Crystal, Space group, Case, Method, Bulk modulus B_0 [GPa], experiment
zinc-blende MgTe, -, -, PBEsol, 37, -
NaAuTlAs, Ama2, no spin, r²SCAN+rVV10, 30, -
CrTi3HfN5, I4mm, -, PET-OMat-S (machine-learned potential), 251, -
α-MgSO4, -, -, PBE, 65, bulk modulus 64.11 GPa (neutron powder diffraction to 6.4 GPa at room temperature)
La2NiAlO6, "P4/mmm, tetragonal", -, MACE-MPA-0 (machine-learned potential), 183, -
TiSiC2, R3m, -, PET-OMat-S (machine-learned potential), 172, -
BaMg2Bi2, P-3m1, -, PBEsol, 35, -
TaP, "I41md, tetragonal", pressurized to 2 GPa, PET-OMAD-S (machine-learned potential), 210, TaP (I41md) at ambient pressure: bulk modulus 225 GPa (synchrotron XRD in a diamond anvil cell)